Simulation summary

Mg6IrBi2 (Immm) by r²SCAN+rVV10 → mean Bader basin volume V_Bader of Mg 8.2 Å3, mean Bader basin volume V_Bader of Ir 60.1 Å3, mean Bader basin volume V_Bader of Bi 57.8 Å3
SnNi5S2 (I4/mmm) by r²SCAN+rVV10 → lightness in the CIE L*a*b* color space 80, CIE a* 2, CIELAB b* (+ yellow, − blue) 0.00, chroma (C*_ab) 2
stannite-type copper cadmium tin selenide, titanium on the copper site, 1 of 10 replaced by r²SCAN+rVV10 (remark: doubtful: the moment doesn't fit the electron count, so bands are partly filled on this k-mesh) → net spin magnetic moment per cell 1.75 μ_B, maximum local spin moment 1.338 μ_B
Bi2CaO6 (P42/mnm), (100) facet, outermost layer O, subsurface 2 O and CaBi2 by DFT-r2SCAN → surface energy σ 0.74 J m-2
Ba2PdCmO6 (Fm-3m) by DFT-r2SCAN → lightness in the CIE L*a*b* color space 41, CIE a* 5, CIELAB b* (+ yellow, − blue) -15, chroma (C*_ab) 16
W5NbTa2 (P-4m2) by rev-vdW-DF2 → DOS within ~0.2 eV of E_F 0.496 states/eV per atom
MgF2 (Imma) by DFT-r2SCAN → V/N 18.0 Å³ per atom; vs measured: MgF2 (P42/mnm): volume 10.88 Å³/atom (diffraction)
Ti2Fe2Ir2ZnAl (P-4m2) by DFT-r2SCAN (remark: metallic, and in good metals electrons carry most of the heat) → Pugh's ratio B/G 2.10, longitudinal elastic wave velocity (v_l) 5.43 km s⁻¹, transverse acoustic velocity 2.93 km s⁻¹, v_m 3.27 km s⁻¹, Debye temperature 410 K, minimum lattice thermal conductivity 1.1 W m-1 K-1
Ga6PdY (P4/mmm) by DFT-r2SCAN → width of the photon-energy range with hyperbolic dispersion 0.00 eV, absorptive part ε_2 of the interband dielectric function averaged from 800 to 2500 nm 44
HgZnBe2S4 (P-42m), (001) biaxial strain, ε = -0.5% by AK13 → mean electronic dielectric constant ε_∞ 5.322, n_avg (long-wavelength limit, mean over directions) 2.307, signed birefringence (n_ε − n_ω) 0.072
Hf7Mo (P4/mmm) by DFT-PBEsol → softest optical mode frequency at q = 0 (negative if unstable) 36.73 1/cm
Np2PbLiO8 (C2/m) by DFT-r2SCAN → magnetisation μ_0M 0.065 T, Fermi-level spin polarization 100 %
tellurium (Te) (R-3m) by DFT-HSE06 → theoretical 1L band gap 1.04 eV
wurtzite aluminum nitride, oxygen on the nitrogen site complexed with zinc on the aluminum site by DFT-r2SCAN → binding energy of the complex for O_N^+1 + Zn_Al^0 → (O_N–Zn_Al)^+1 (energy cost of separating the pair) 0.46 eV, binding energy of the complex for O_N^+1 + Zn_Al^-1 → (O_N–Zn_Al)^0 (energy cost of separating the pair) 1.09 eV
VTi3C3 (Cmcm), hafnium on the titanium site (site 2 of 2), 1 of 12 replaced by BEEF-vdW → DOS within ~0.4 eV of E_F 0.452 states/eV per atom
C20H12N4NiS8 (P-1) by r²SCAN+rVV10 → H 1s electron count per atom (filled states) 0.7, occupied H 1s band center relative to the Fermi level -5.77 eV, S 3p electron count per atom (filled states) 3.9, occupied S 3p band center relative to the Fermi level -4.46 eV
AlMoNb2 (Fm-3m) by DFT (LDA) → theoretical bandgap energy 0.00 eV
IrCrLaO6 (P-31c), for T = 300 K by r²SCAN+U → median mean free path of heat carriers 16 nm, median v_g of heat-carrying phonons 2.5 km s⁻¹, median lifetime of heat-carrying phonons 6.9 ps
ordered Sn0.5Ge2.5C (R3m) by GFN1-xTB (tight binding) → softest optical mode frequency at q = 0 (negative if unstable) 34.68 1/cm
Li2TlBi (P63/mmc) by r²SCAN+rVV10 → magnetic moment per atom 0.00 μB per atom
AlAgCa2Te4 (I-42m) by DFT-r2SCAN → hole conductivity effective mass (directional harmonic mean) 2.176 m_0
lead aluminate (PbAl2O4) (Cm) by DD-RSH-CAM with spin-orbit coupling → theoretical bandgap energy 5.35 eV
PtSeTe on MoTe2 by HSE06 with r²SCAN's spin-orbit shift → theoretical energy gap of MoTe2 1.37 eV, theoretical energy gap of PtSeTe 1.13 eV
C12H11N5O2S (P-1) by r²SCAN+rVV10 → E_hull 298 meV/atom, E_coh per atom 4.92 eV atom⁻¹, crystallographic density D_x 1.53 g/cm³